Calculations on hexagonal Be3CaO4 (P-62c, hexagonal) with HSE06 yield a magnetic moment of 0.00 μB/atom.
With r²SCAN, we obtain for the (110) face of tetragonal TiSc4N5 (I4/mmm, tetragonal) (terminated by TiSc4N5 over TiSc4N5) a tensile surface stress averaged over directions of 3.2 N/m.
Calculations on tetragonal ZnRhZr4 (P4/mmm, tetragonal) with r²SCAN yield a rms displacement along one axis at 298 K (Zr) of 0.076 Å, a rms displacement along one axis at 298 K (Rh) of 0.103 Å and a rms displacement along one axis at 298 K (Zn) of 0.101 Å.
With r²SCAN, we obtain for hexagonal Fe2Mn3Si3 (P6_3/mcm, hexagonal) a volume of 12.2 Å³/atom.
Measurements on CdGeAs2 (chalcopyrite, I-42d) at ambient pressure find a = 5.943, c = 11.217 Å (298 K) and a density of 5.6 g/cm³ (pycnometric). With r²SCAN, we obtain for chalcopyrite cadmium germanium arsenide (I-42d, tetragonal) (P = 2 GPa) a lattice constant a of 5.926 Å, a lattice constant c of 11.16 Å, a density of 5.673 g/cm³, a mean distance to the nearest neighbour of 2.472 Å and a mean distance from the Cd site to its 4 nearest neighbours of 2.620 Å.
With HSE06, we obtain for antisite arsenic on the aluminum sublattice (As_Al) in monoclinic Al2Ca3As4 (C2/c, monoclinic) (remark: further charges may be stable) a transition level above valence band (+2/+1) of 0.16 eV, a transition level below conduction band (+2/+1) of 1.57 eV, a transition level above valence band (+1/0) of 0.33 eV, a transition level below conduction band (+1/0) of 1.40 eV, a transition level above valence band (0/-2) of 1.13 eV and a transition level below conduction band (0/-2) of 0.60 eV.
Experimentally, Nd2CuO4 (I4/mmm) has a density of 7.3 g/cm³ (tetragonal). Calculations on T′-phase neodymium cuprate with r²SCAN yield a shear modulus of 68.3 GPa, a Young's modulus of 178 GPa, a Poisson ratio of 0.30, a density of 7.22 g/cm³, a hydrostatic bulk modulus of 148 GPa and a universal anisotropy index of 1.1.
With HSE06, we obtain for zirconium replacing yttrium (Zr_Y) in orthorhombic Y4N2S3 (Pnnm, orthorhombic) (at (x, y, z) = (0.21, 0.44, 0), Wyckoff 4g) (remark: further charges may be stable) a transition level above valence band (+1/0) of 1.80 eV and a transition level below conduction band (+1/0) of 0.32 eV.
Calculations on monoclinic IrTa2Se6 (C2/m, monoclinic) with r2SCAN+rVV10 yield a layer strain when freed of 0.0 %, a layer spacing in the crystal of 6.38 Å and a shortest contact between layers of 3.61 Å.
Calculations on tetragonal AlFeSi (P4/nmm, tetragonal) (double counting: fixed, bands: r2scan, kelvin: 600) with r2SCAN+DMFT at 600 K with a fixed double counting, paramagnetic yield a paramagnet's gap by DMFT of 0.0 eV.
With r2SCAN with HSE06's shift, we obtain for amorphous 51.2Ga2O3–29.5MgO–15.5ZnO–3.9In2O3 (mol%) (remark: a learned potential made the glass) a refractive index at 633 nm of 1.879.
Calculations on orthorhombic Pd3Sr2 (Cmce, orthorhombic) with r²SCAN yield a unscreened plasma energy of free electrons of 2.93 eV, a least unscreened plasma energy over polarisations of 2.59 eV, a lowest plasmon of 7.87 eV, a sunlight absorbed by an opaque piece of 50 %, a daylight through a 10 nm film of 35 % and a width of hyperbolic range of 0.00 eV.
With PBEsol, we obtain for K3La2TbS6 (C2/m) a formation energy of -1.92 eV/atom.
With r²SCAN, we obtain for tetragonal Au3AgSc2 (P4mm, tetragonal) a formation energy of -0.75 eV/atom.
With r²SCAN, we obtain for monoclinic WAlAuO6 (C2, monoclinic) (NSP calculation) a volume of 11.5 Å³/atom.
With r2SCAN+U, we obtain for monoclinic VKO2Cl (P2_1/m, monoclinic) an energy above hull of 100 meV/atom and a density of 2.48 g/cm³.
Calculations on tetragonal In2CaSb (I-4m2, tetragonal) with r2SCAN+rVV10 yield a reflectance (450 nm) of 67 %, a reflectance (550 nm) of 69 %, a reflectance (633 nm) of 70 % and a reflectance (650 nm) of 68 %.
With r²SCAN, we obtain for monoclinic Cr2Nb2C3 (C2/m, monoclinic) a magnetic moment of 0.00 μB/atom.
Measurements on Zn3CdSe4 (alloy, F-43m) find a band gap of 2.46 eV (film, 15 K, photoluminescence). Calculations on monoclinic Zn3CdSe4 (C2, monoclinic) with r2SCAN+rVV10 yield a calculated band gap of 1.60 eV.
Calculations on monoclinic InSbSe4 (P2/m, monoclinic) with r2SCAN+SOC (remark: The undoped crystal's own electrons and holes change the coefficient by 10 μV/K or more up to 10²⁰ per cm³ at 300 K, up to 10²¹ at 600 K and up to 10²¹ at 900 K, and the second set's often at heavier doping and lower temperature too. Those values, of which some even have their sign reversed, hang on the overlap, and on giving electrons and holes the same relaxation time. r2SCAN can close a real gap. HSE06 gives these bands a gap of 0.11 eV) yield a undoped conductivity over relaxation time (best conducting, 300 K) of 19 ×10¹⁸ per Ω m s, a undoped conductivity over relaxation time (best conducting, 600 K) of 21 ×10¹⁸ per Ω m s, a undoped conductivity over relaxation time (best conducting, 900 K) of 24 ×10¹⁸ per Ω m s, a undoped conductivity over relaxation time (second, 300 K) of 13 ×10¹⁸ per Ω m s, a undoped conductivity over relaxation time (second, 600 K) of 17 ×10¹⁸ per Ω m s and a undoped conductivity over relaxation time (second, 900 K) of 23 ×10¹⁸ per Ω m s.
With HSEsol+SOC, we obtain for a neutral Se interstitial in CdHg3SeTe3 (Amm2) (32-atom cell) a calculated widest gap near the Fermi level of 0.361 eV and a calculated gap between filled and empty levels of 0.361 eV.
Calculations on conduction-band electrons in monoclinic Li4O3H3Br (P2_1/m, monoclinic) with r2SCAN+SOC yield a highest power factor over relaxation time (300 K) of 3.1 ×10¹⁰ W/(m K² s), a highest power factor over relaxation time (600 K) of 8.5 ×10¹⁰ W/(m K² s) and a highest power factor over relaxation time (900 K) of 15 ×10¹⁰ W/(m K² s).
Calculations on monoclinic HgK2SiS2Se2 (C2, monoclinic) with PET-OMAD-S+D3(BJ) (machine-learned potential) yield a lowest optical phonon at the zone centre (negative if imaginary) of 55.76 cm⁻¹.
With r2SCAN shifted to the HSE06 gap, we obtain for Mg7Si8O22(O2) (C2/m) a refractive index at 589 nm (at 32° from c) of 1.56, a refractive index at 589 nm (along b) of 1.56 and a refractive index at 589 nm (at 43° from a) of 1.58.
With EAM (force field), we obtain for rhombohedral AgPdPt2Mg4 (R-3m, rhombohedral) (remark: without LO-TO splitting) a highest zone-center phonon of 297 cm-1.
Calculations on monoclinic TaU3Cs2O12 (C2/m, monoclinic) with HSE06 yield a calculated least direct gap of 2.86 eV.
Calculations on a random alloy of Gd0.875Y0.125VO3 (Pnma) with r2SCAN+U yield a mean nearest neighbour distances (Gd–O) of 2.45 Å and a mean nearest neighbour distances (Y–O) of 2.43 Å.
With r²SCAN, we obtain for tetragonal Ga4AgPd3La2 (P-4m2, tetragonal) a mean Bader basin volume (La) of 22.4 Å³, a mean Bader basin volume (Pd) of 22.4 Å³, a mean Bader basin volume (Ag) of 20.8 Å³ and a mean Bader basin volume (Ga) of 16.7 Å³.
With r²SCAN, we obtain for CeAsS (Pnma) a field gradient Vzz (As) of -30.4 ×10²¹ V/m², a field gradient's asymmetry (As) of 0.29, a quadrupole coupling size (As) of 229 MHz, a highest NQR line (As) of 116 MHz, a field gradient Vzz (S) of -1.60 ×10²¹ V/m² and a field gradient's asymmetry (S) of 0.35.
With HSE06, we obtain for hexagonal YSH (P6_3/mmc, hexagonal) (lattice parameters set to YSeH values) a calculated smallest direct gap of 3.110 eV.
Calculations on monoclinic Ag2AsS2 (Pc, monoclinic) with r²SCAN yield an elastic constant (C46) of -4.5 GPa.
With r2SCAN+rVV10, we obtain for monoclinic VOF3 (vanadyl trifluoride) (P2_1/c, monoclinic) an isochoric specific heat at 298 K of 0.756 J/(g K).